Calculated properties

- Pt2Nb (space group #139): MACE-MPA-0 (machine-learned potential) volume 16.7 Å3/atom [experimental value: Pt2Nb (Immm): volume = 15.60 Å³/atom (diffraction)]
- Np2MnNa3Te6 (space group #12): r²SCAN+rVV10 volume 30.8 Å3/atom
- AgRbSe (space group #187): r²SCAN+rVV10 volume 29.0 Å3/atom
- YbO3H3 (space group #148): r2SCAN volume 9.8 Å3/atom
- ordered RbO2I0.25Cl0.75 (space group #44), -1% uniaxial strain along [010]: PET-OMAD-S (machine-learned potential) volume 20.2 Å3/atom
- Fe3Pd2Co3 (space group #156): MACE-MPA-0 (machine-learned potential) volume 12.7 Å3/atom
- Au3Na2KSbP (space group #160): HISS volume 25.5 Å3/atom
- rock-salt BaO (space group Fm-3m): r2SCAN volume 21.3 Å3/atom